Simulation summary

CuAlSeS (I212121, No. 24) by DFT-HSE06 → computed band gap 2.67 eV
intermetallic Au3In2Bi2 (C2/m, No. 12), (110) surface, 4.1 Å slab by DFT-r2SCAN → computed band gap 0.00 eV
TiZrGe (P4/nmm) by DFT-HSE06 → computed band gap 0.00 eV
Mg2Sn3O8 (P63mc) by DFT-HSE06 → computed band gap 3.96 eV
intermetallic Co5Al (Cmmm, No. 65) by DFT-r2SCAN → computed band gap 0.00 eV
VPtSe3Te (C2/m, No. 12) by DFT-HSE06 → computed band gap 0.00 eV
cesium rubidium iridium oxide Cs2Rb3IrO6 (C2/m, No. 12) by DFT-HSE06 → computed band gap 0.92 eV
LaMg5P4 (P-3m1) by DFT-r2SCAN → computed band gap 0.00 eV
rubidium zinc chromium chloride RbZnCrCl6 (P312, No. 149) by DFT-HSE06 → computed band gap 4.16 eV
chalcopyrite CdGeAs2 (I-42d) by PBE0 → computed band gap 1.00 eV [expt.: band gap = 0.54 eV (chalcopyrite)]
barium copper manganese telluride BaCuMnTe3 (P21/m, No. 11) by DFT-PBEsol → computed band gap 0.00 eV
Li6TeO6 (R-3, No. 148) by DFT-HSE06 → computed band gap 5.04 eV
RuPS (P213, No. 198) by DFT-HSE06 → computed band gap 0.00 eV
stannite-type Cu2CdSnSe4, uniaxially strained by +4.5% along [001], zero transverse strain by HSEsol → computed band gap 0.58 eV [expt.: unstrained Cu2CdSnSe4 (I-42m): band gap = 0.96 eV]
C5H5N9O6 (P-1, No. 2) by DFT-HSE06 → computed band gap 3.64 eV
intermetallic ScAgGa (P-6m2, No. 187) by DFT (LDA) → computed band gap 0.00 eV
ruthenium phosphide RuP3 (P-1, No. 2) by DFT-HSE06 → computed band gap 1.93 eV
magnesium zinc telluride MgZn2Te3 (Cc, No. 9) by DD-RSH-CAM with spin-orbit coupling → computed band gap 2.84 eV
RbCuO (I4/mmm) by HSEsol → computed band gap 2.68 eV
NbMoIr2Al4 (P-4m2) by HSE12s → computed band gap 0.00 eV
CoNi4Al5 (P4/mmm) by DFT-HSE06 → computed band gap 0.00 eV
Ba3SeS2 (C2/c, No. 15) by DFT-HSE06 → computed band gap 2.96 eV
Zn2GaSbO6 (R3, No. 146) by DFT-HSE06 → computed band gap 3.43 eV
LaBiOSe2 (P4/nmm, No. 129) by DFT-HSE06 → computed band gap 1.02 eV
ScZr2Zn5 (I4/mmm), (100) surface, 8.9 Å film by DFT-HSE06 → computed band gap 0.00 eV
barium hafnium sulfide Ba2HfS4 (I4/mmm, No. 139) by HSE06+D3 → computed band gap 1.56 eV
intermetallic Ru4CoPtAl6 (P4/mmm, No. 123), +1% biaxial (001) strain at constant perpendicular cell length by SCAN → computed band gap 0.00 eV
ZnAlSbTe (R3m, No. 160) by DD-r²SCANH with spin-orbit coupling → computed band gap 1.94 eV
Sc6Si10O29 (C2, No. 5) by DFT-HSE06 → computed band gap 6.47 eV
Pb4ZnS5 (I4) by DFT-HSE06 → computed band gap 1.65 eV
HfZr5C3N3 (P3m1, No. 156), at the lattice parameters of HfNb5C3N3 by DFT-PBEsol → computed band gap 0.00 eV
CuAlGeTe4 (I-4, No. 82) by DFT-HSE06 → computed band gap 0.96 eV